Task: estimate the DFT-LDA result for B5AlP5As [P3m1].
Answer: calculated band gap Eg 0.0 eV

Task: estimate the G0W0 with spin-orbit coupling result for Tl2Ag2GeTe4 [Fmm2].
Answer: calculated band gap Eg 0.6 eV

Q: What does DD-PBE0 give for Ga2Te5 [I4/m] (biaxially strained by -1.2% in the (001) plane)?
A: The calculated band gap Eg is 1.3 eV.
As measured, Ga2Te5 (I4/m) has a smallest direct gap of 1.36 eV (film, optical absorption corrected for scattering).

Q: What does hybrid DFT (HSE06) give for Ba2WO5 [Pnma]?
A: The calculated band gap Eg is 4.3 eV.
In the lab, Ba2WO5 (Pnma) shows a band gap of 3.9 eV (powder, UV-vis diffuse reflectance).

Task: estimate the hybrid DFT (HSE06) result for CaAlSiN3 [P21].
Answer: calculated band gap Eg 4.7 eV
As measured, CaAlSiN3 (alloy, Cmc21) has a band gap of 5.0 eV.

Q: What does hybrid DFT (HSE06) give for Na3Gd2(BO3)3 [Amm2]?
A: The calculated band gap Eg is 5.5 eV.

Q: What does hybrid DFT (HSE06) give for V3(PO4)2 [P21/c]?
A: The calculated band gap Eg is 3.9 eV.

Task: estimate the r²SCAN+rVV10 result for La4SbP2 [Cmcm].
Answer: calculated band gap Eg 0.0 eV

Q: What does hybrid DFT (HSE06) give for CaMg2P2 [P-3m1]?
A: The calculated band gap Eg is 2.1 eV.

Task: estimate the hybrid DFT (HSE06) result for GeHfS2Te2 [P-3m1].
Answer: calculated band gap Eg 0.0 eV

Q: What does vdW-DF-cx give for ErVO4 [I41/amd] (remark: 4f levels left out)?
A: The calculated band gap Eg is 2.9 eV.

Q: What does GW (G0W0 from r²SCAN) give for Mg4MnS5 [C2/m]?
A: The calculated band gap Eg is 4.0 eV.

Task: estimate the hybrid DFT (HSE06) result for NaSmGeO4 [Pnma] (remark: 4f levels left out).
Answer: calculated band gap Eg 5.4 eV

Q: What does hybrid DFT (HSE06) give for SrPtGa2Si [I4mm]?
A: The calculated band gap Eg is 0.0 eV.

Task: estimate the HSE06+D3 result for ZnPt17S36 [P2/m].
Answer: calculated band gap Eg 0.0 eV

Q: What does hybrid DFT (HSE06) give for K2NaH3 [P-3m1]?
A: The calculated band gap Eg is 4.5 eV.

Task: estimate the MVS result for stannite-type Cu2ZnSiS4 (biaxially strained by +1.6% in the (110) plane).
Answer: calculated band gap Eg 2.0 eV
Experiment gives unstrained Cu2ZnSiS4 (orthorhombic, wurtzite-derived, Pmn21) a band gap of 3.04 eV.

Task: estimate the rMS-RPBEl result for Zr2Si [P-62m].
Answer: calculated band gap Eg 0.0 eV
As measured, Zr2Si (tetragonal, I4/mcm) has a band gap of 0 eV (metallic, no gap).

Task: estimate the hybrid DFT (HSE06) result for Cs2KIrO6 [Fm-3m].
Answer: calculated band gap Eg 1.5 eV

Q: What does HSE12s give for ScNi2Si2 [I4/mmm]?
A: The calculated band gap Eg is 0.0 eV.

Q: What does r²SCAN+U give for RbKMnO4 [Pnma]?
A: The calculated band gap Eg is 0.3 eV.

Q: What does vdW-DF3-opt1 give for Cu2HgSnS4 [I-42m]?
A: The calculated band gap Eg is 0.0 eV.
In the lab, it shows a band gap of 0.9 eV (powder, diffuse reflectance).

Task: estimate the DFT (r2SCAN) result for Ca2Ag5Zn2 [P4/mmm].
Answer: calculated band gap Eg 0.0 eV

Task: estimate the TASK result for MnRu2Li [R-3m].
Answer: calculated band gap Eg 0.0 eV